{"formula": "V2GeN", "sg": "P63/mmc, #194", "xc": "MS-PBEl", "enthalpy of formation [eV/atom]": -0.69}
{"formula": "Te2SeO7", "sg": "Pmn21, #31", "xc": "r²SCAN+D4", "enthalpy of formation [eV/atom]": -0.93}
{"formula": "Ta2MgRa3O9", "sg": "P-3m1, #164", "xc": "r2SCAN meta-GGA", "enthalpy of formation [eV/atom]": -3.21}
{"formula": "Pt3SO5", "sg": "R3, #146", "xc": "r²SCAN+D3(BJ)", "enthalpy of formation [eV/atom]": -0.52}
{"formula": "Co5Cr2W2TiGe5", "sg": "Imm2, #44", "xc": "r2SCAN meta-GGA", "enthalpy of formation [eV/atom]": -0.14}
{"formula": "CaAgNaBr4", "sg": "Imma, #74", "xc": "r²SCAN+rVV10", "enthalpy of formation [eV/atom]": -1.60}
{"formula": "Al2Ag9Ca3", "sg": "Immm, #71", "xc": "r2SCAN meta-GGA", "enthalpy of formation [eV/atom]": -0.19}
{"formula": "Ru4ScBa6CsO18", "sg": "P-3m1, #164", "xc": "r²SCAN+rVV10", "enthalpy of formation [eV/atom]": -2.35}
{"formula": "Mn6LiP4", "sg": "P-6m2, #187", "xc": "r2SCAN meta-GGA", "enthalpy of formation [eV/atom]": -0.57}
{"formula": "PbRh", "sg": "P6/mmm, #191", "xc": "r²SCAN+D3", "enthalpy of formation [eV/atom]": -0.14, "expt.": "formation enthalpy = -33 kJ/mol, or -0.171 eV/atom (high-temperature direct synthesis calorimetry)"}
{"formula": "ZnTlNaCl4", "sg": "P21/m, #11", "xc": "r²SCAN+rVV10", "enthalpy of formation [eV/atom]": -1.57}
{"formula": "Ca3PdSb2", "sg": "Pnma", "xc": "r²SCAN+rVV10", "enthalpy of formation [eV/atom]": -1.13}